DFT results

1. ScCoFeGe2 (space group I-4m2), ε_biax = -0.75% in the (001) plane: DFT-LDA min. optical phonon freq. at Γ (imag. as negative) 147.2 cm^-1
2. Ge7Si5C2 (space group R3m): SevenNet-l3i5 (machine-learned potential) (remark: without LO-TO splitting) maximum zone-center phonon frequency (no LO-TO splitting) 606 cm^-1
3. Ba2Pd4Ge3As (space group P-4m2): r2SCAN meta-GGA Pd–Ge nearest-neighbor distance 2.56 angstrom, Pd–As nearest-neighbor distance 2.60 angstrom, Ba–Ge nearest-neighbor distance 3.37 angstrom
4. cubic pyrochlore silver antimonate: r²SCAN with spin–orbit coupling (remark: The undoped crystal's own electrons and holes change the coefficient by 10 μV/K or more up to 10¹⁸ per cm³ at 600 K and up to 10¹⁹ at 900 K, and the second set's often at heavier doping and lower temperature too. Those values, of which some even have their sign reversed, hang on the gap, and on giving electrons and holes the same relaxation time. r2SCAN usually makes a gap too narrow. HSE06 gives these bands a gap of 2.00 eV; The holes are so heavy that they may hop rather than move in bands, which the calculation assumes) intrinsic carrier concentration at 600 K 4.3e+16 cm^-3, intrinsic carrier concentration at 900 K 1.2e+18 cm^-3
5. ordered CrSe1.5S0.5 (space group P3m1): r²SCAN+rVV10 Pugh's ductility index (B/G) 1.86, speed of sound (longitudinal) 3.54 km s⁻¹, shear sound velocity 1.98 km s⁻¹, mean sound velocity vm 2.21 km s⁻¹, Debye characteristic temperature 244 K, glass limit of κ_lat 0.58 W/m-K
6. monoclinic Cu2SiS3, ε_biax = -1.5% in the (001) plane: HSE06 hybrid DFT theoretical E_gap 2.49 eV; vs experiment: unstrained Cu2SiS3 (Cc): band gap 2.56 eV (powder)
7. Ti10Sn3Sb3 (space group P-62m): DFT (PBEsol) total magnetic moment per atom 0.00 μ_B/atom
8. TlMgTiCl6 (space group Cc): HSE06 hybrid DFT theoretical minimum direct energy gap 2.67 eV, theoretical SOC-corrected band gap 2.66 eV
9. Cs2Yb2BiP (space group P4mm): HSE06 hybrid DFT theoretical minimum direct energy gap 1.56 eV, theoretical SOC-corrected band gap 1.03 eV, theoretical lowest direct bandgap including spin-orbit interaction 1.07 eV
10. Tl5Hg2I4Br5 (space group I4/mcm): r²SCAN+rVV10 mean atomic volume 34.4 Å3/atom; vs experiment: volume 34.62 Å³/atom (293 K, diffraction)
11. Cs2PbH4 (space group I4/mmm): r2SCAN meta-GGA (remark: doubtful) average electron effective mass 0.06 m_e
12. Li8GeO6 (space group P63cm): r2SCAN meta-GGA VB1–VB2 splitting 0.00 eV
13. Pd5Sn (space group R32): MACE-MPA-0 (machine-learned potential) (remark: without LO-TO splitting) maximum zone-center phonon frequency (no LO-TO splitting) 189 cm^-1
14. Cs3La(N3)6 (space group P-1): r2SCAN meta-GGA me* at 11° from [1−10] 21 m_e, me* at 8° from [11−1] 40 m_e
15. ScAlN2 (space group P4/mmm), at 2 GPa: DD-PBE0 theoretical min. direct gap 1.364 eV
16. chalcopyrite copper gallium telluride, -0.75% uniaxial deformation along [001]: HSE06 hybrid DFT mean atomic volume 27.6 Å3/atom